Computed values

Cu2SiTe3 (Pnma), temperature: 300 / DFT (r2SCAN) / maximum directional lattice thermal conductivity at 300 K from the Boltzmann transport equation with r2SCAN: 1.95 W/m·K / isotopically pure average lattice thermal conductivity at 300 K (r2SCAN, BTE): 1.79 W/m·K / four-phonon contribution to the total scattering rate of heat-carrying phonons at 300 K (BTE, r2SCAN): 11.3 % / mean free path above which phonons carry half of the heat at 300 K (Boltzmann transport, r²SCAN): 35.3 nm / κph,a (300 K, r2SCAN BTE): 1.68 W/m·K / κph(300 K) parallel to b from the Peierls–Boltzmann equation at the r²SCAN level: 1.65 W/m·K
Mg2SnGeP4 (I-4, no. 82) / DFT (r2SCAN) / maximum directional lattice thermal conductivity at 300 K from the Boltzmann transport equation with r2SCAN: 19.37 W/m·K
In6S7 (P2_1/m, no. 11) / DFT (r2SCAN) / maximum directional lattice thermal conductivity at 300 K from the Boltzmann transport equation with r2SCAN: 1.03 W/m·K
HgZnTe2 (I-42d, no. 122), temperature: 300 / r2SCAN+rVV10 / maximum directional lattice thermal conductivity at 300 K from the Boltzmann transport equation with r2SCAN: 1.12 W/m·K / isotopically pure average lattice thermal conductivity at 300 K (r2SCAN, BTE): 1.05 W/m·K / four-phonon contribution to the total scattering rate of heat-carrying phonons at 300 K (BTE, r2SCAN): 30.0 % / mean free path above which phonons carry half of the heat at 300 K (Boltzmann transport, r²SCAN): 35.6 nm / κph,a (300 K, r2SCAN BTE): 1.01 W/m·K / κph(300 K) parallel to b from the Peierls–Boltzmann equation at the r²SCAN level: 1.01 W/m·K
Be8GeSi2As2Se7 (P-4m2, no. 115), temperature: 300 / DFT (r2SCAN) / maximum directional lattice thermal conductivity at 300 K from the Boltzmann transport equation with r2SCAN: 74.34 W/m·K / isotopically pure average lattice thermal conductivity at 300 K (r2SCAN, BTE): 98.83 W/m·K / four-phonon contribution to the total scattering rate of heat-carrying phonons at 300 K (BTE, r2SCAN): 6.7 % / mean free path above which phonons carry half of the heat at 300 K (Boltzmann transport, r²SCAN): 126.8 nm / κph,a (300 K, r2SCAN BTE): 74.34 W/m·K / κph(300 K) parallel to b from the Peierls–Boltzmann equation at the r²SCAN level: 74.34 W/m·K
CsInSb4 (Pnma, no. 62), temperature: 300 / DFT (r2SCAN) / maximum directional lattice thermal conductivity at 300 K from the Boltzmann transport equation with r2SCAN: 2.62 W/m·K / isotopically pure average lattice thermal conductivity at 300 K (r2SCAN, BTE): 1.25 W/m·K / four-phonon contribution to the total scattering rate of heat-carrying phonons at 300 K (BTE, r2SCAN): 17.5 % / mean free path above which phonons carry half of the heat at 300 K (Boltzmann transport, r²SCAN): 14.0 nm / κph,a (300 K, r2SCAN BTE): 0.58 W/m·K / κph(300 K) parallel to b from the Peierls–Boltzmann equation at the r²SCAN level: 2.62 W/m·K
AgMg2AlTe4 (I-42m) / DFT (r2SCAN) / maximum directional lattice thermal conductivity at 300 K from the Boltzmann transport equation with r2SCAN: 2.90 W/m·K
YRhB2O6 (C2/c, no. 15) / DFT (r2SCAN) / maximum directional lattice thermal conductivity at 300 K from the Boltzmann transport equation with r2SCAN: 14.82 W/m·K / ratio of lattice thermal conductivity to coefficient of linear thermal expansion at 300 K (r2SCAN): 2.09 MW/m
CdZnGe2As4 (I-4, no. 82) / DFT (r2SCAN) / maximum directional lattice thermal conductivity at 300 K from the Boltzmann transport equation with r2SCAN: 10.34 W/m·K
GeTeS (P2_1/c, no. 14) / r2SCAN+rVV10 / maximum directional lattice thermal conductivity at 300 K from the Boltzmann transport equation with r2SCAN: 3.15 W/m·K
Ca5Ge3O11 (P-1, no. 2) / DFT (r2SCAN) / maximum directional lattice thermal conductivity at 300 K from the Boltzmann transport equation with r2SCAN: 2.34 W/m·K
rock-salt MgSe (Fm-3m, no. 225), temperature: 300 / DFT (r2SCAN) / maximum directional lattice thermal conductivity at 300 K from the Boltzmann transport equation with r2SCAN: 10.78 W/m·K / isotopically pure average lattice thermal conductivity at 300 K (r2SCAN, BTE): 11.15 W/m·K / four-phonon contribution to the total scattering rate of heat-carrying phonons at 300 K (BTE, r2SCAN): 20.1 % / mean free path above which phonons carry half of the heat at 300 K (Boltzmann transport, r²SCAN): 89.4 nm / κph,a (300 K, r2SCAN BTE): 10.78 W/m·K / κph(300 K) parallel to b from the Peierls–Boltzmann equation at the r²SCAN level: 10.78 W/m·K
Pd3Pt5Se8 (P-4, no. 81), temperature: 300, grain: 50 / DFT (r2SCAN) / maximum directional lattice thermal conductivity at 300 K from the Boltzmann transport equation with r2SCAN: 12.59 W/m·K / isotopically pure average lattice thermal conductivity at 300 K (r2SCAN, BTE): 12.29 W/m·K / four-phonon contribution to the total scattering rate of heat-carrying phonons at 300 K (BTE, r2SCAN): 10.6 % / mean free path above which phonons carry half of the heat at 300 K (Boltzmann transport, r²SCAN): 168.0 nm / κph,a (300 K, r2SCAN BTE): 12.59 W/m·K / κph(300 K) parallel to b from the Peierls–Boltzmann equation at the r²SCAN level: 12.59 W/m·K
stannite CuZn2InSe4 / DFT (r2SCAN) / maximum directional lattice thermal conductivity at 300 K from the Boltzmann transport equation with r2SCAN: 8.28 W/m·K
ZnBeS2 (I-42d, no. 122), temperature: 300 / r2SCAN+rVV10 / maximum directional lattice thermal conductivity at 300 K from the Boltzmann transport equation with r2SCAN: 22.56 W/m·K / isotopically pure average lattice thermal conductivity at 300 K (r2SCAN, BTE): 23.58 W/m·K / four-phonon contribution to the total scattering rate of heat-carrying phonons at 300 K (BTE, r2SCAN): 7.2 % / mean free path above which phonons carry half of the heat at 300 K (Boltzmann transport, r²SCAN): 263.7 nm / κph,a (300 K, r2SCAN BTE): 22.56 W/m·K / κph(300 K) parallel to b from the Peierls–Boltzmann equation at the r²SCAN level: 22.56 W/m·K
Cs3AlSb2 (P2_1/c, no. 14), temperature: 300 / r2SCAN+rVV10 / maximum directional lattice thermal conductivity at 300 K from the Boltzmann transport equation with r2SCAN: 0.32 W/m·K / isotopically pure average lattice thermal conductivity at 300 K (r2SCAN, BTE): 0.28 W/m·K / four-phonon contribution to the total scattering rate of heat-carrying phonons at 300 K (BTE, r2SCAN): 13.2 % / mean free path above which phonons carry half of the heat at 300 K (Boltzmann transport, r²SCAN): 9.8 nm / κph,a (300 K, r2SCAN BTE): 0.32 W/m·K / κph(300 K) parallel to b from the Peierls–Boltzmann equation at the r²SCAN level: 0.25 W/m·K
ternary skutterudite Co2Sn3Se3, temperature: 300 / DFT (r2SCAN) / maximum directional lattice thermal conductivity at 300 K from the Boltzmann transport equation with r2SCAN: 6.09 W/m·K / isotopically pure average lattice thermal conductivity at 300 K (r2SCAN, BTE): 5.68 W/m·K / four-phonon contribution to the total scattering rate of heat-carrying phonons at 300 K (BTE, r2SCAN): 2.7 % / mean free path above which phonons carry half of the heat at 300 K (Boltzmann transport, r²SCAN): 112.4 nm / κph,a (300 K, r2SCAN BTE): 5.29 W/m·K / κph(300 K) parallel to b from the Peierls–Boltzmann equation at the r²SCAN level: 5.29 W/m·K
Ag2In2Te3Se (C2, no. 5), temperature: 300 / DFT (r2SCAN) / maximum directional lattice thermal conductivity at 300 K from the Boltzmann transport equation with r2SCAN: 1.56 W/m·K / isotopically pure average lattice thermal conductivity at 300 K (r2SCAN, BTE): 1.46 W/m·K / four-phonon contribution to the total scattering rate of heat-carrying phonons at 300 K (BTE, r2SCAN): 25.8 % / mean free path above which phonons carry half of the heat at 300 K (Boltzmann transport, r²SCAN): 110.9 nm / κph,a (300 K, r2SCAN BTE): 1.44 W/m·K / κph(300 K) parallel to b from the Peierls–Boltzmann equation at the r²SCAN level: 1.41 W/m·K
SrGeSe2 (P21/c), temperature: 300, grain: 20 / DFT (r2SCAN) / maximum directional lattice thermal conductivity at 300 K from the Boltzmann transport equation with r2SCAN: 1.03 W/m·K / isotopically pure average lattice thermal conductivity at 300 K (r2SCAN, BTE): 0.85 W/m·K / four-phonon contribution to the total scattering rate of heat-carrying phonons at 300 K (BTE, r2SCAN): 21.3 % / mean free path above which phonons carry half of the heat at 300 K (Boltzmann transport, r²SCAN): 4.5 nm / κph,a (300 K, r2SCAN BTE): 0.78 W/m·K / κph(300 K) parallel to b from the Peierls–Boltzmann equation at the r²SCAN level: 0.70 W/m·K
ZnAl2GeSb4 (Pmn21) / r2SCAN+rVV10 / maximum directional lattice thermal conductivity at 300 K from the Boltzmann transport equation with r2SCAN: 23.38 W/m·K
rhombohedral LaAlO3 (R-3c), temperature: 300 / DFT (r2SCAN) / maximum directional lattice thermal conductivity at 300 K from the Boltzmann transport equation with r2SCAN: 11.48 W/m·K / isotopically pure average lattice thermal conductivity at 300 K (r2SCAN, BTE): 10.17 W/m·K / four-phonon contribution to the total scattering rate of heat-carrying phonons at 300 K (BTE, r2SCAN): 9.7 % / mean free path above which phonons carry half of the heat at 300 K (Boltzmann transport, r²SCAN): 4.2 nm / κph,a (300 K, r2SCAN BTE): 9.49 W/m·K / κph(300 K) parallel to b from the Peierls–Boltzmann equation at the r²SCAN level: 9.49 W/m·K [measured: thermal conductivity 9 W/(m K) (295 K)]
SmZnPO (R-3m, no. 166) / DFT (r2SCAN) / maximum directional lattice thermal conductivity at 300 K from the Boltzmann transport equation with r2SCAN: 10.77 W/m·K
CdPo (F-43m, no. 216), temperature: 300 / r2SCAN+rVV10 (remark: without scattering by electrons) / maximum directional lattice thermal conductivity at 300 K from the Boltzmann transport equation with r2SCAN: 2.45 W/m·K / isotopically pure average lattice thermal conductivity at 300 K (r2SCAN, BTE): 2.47 W/m·K / κph,a (300 K, r2SCAN BTE): 2.45 W/m·K / κph(300 K) parallel to b from the Peierls–Boltzmann equation at the r²SCAN level: 2.45 W/m·K / κph ∥ c (300 K, BTE, r2SCAN): 2.45 W/m·K
ZnBe2O3 (I-4m2), temperature: 300 / DFT (r2SCAN) / maximum directional lattice thermal conductivity at 300 K from the Boltzmann transport equation with r2SCAN: 56.18 W/m·K / isotopically pure average lattice thermal conductivity at 300 K (r2SCAN, BTE): 50.01 W/m·K / four-phonon contribution to the total scattering rate of heat-carrying phonons at 300 K (BTE, r2SCAN): 4.5 % / mean free path above which phonons carry half of the heat at 300 K (Boltzmann transport, r²SCAN): 64.6 nm / κph,a (300 K, r2SCAN BTE): 56.18 W/m·K / κph(300 K) parallel to b from the Peierls–Boltzmann equation at the r²SCAN level: 56.18 W/m·K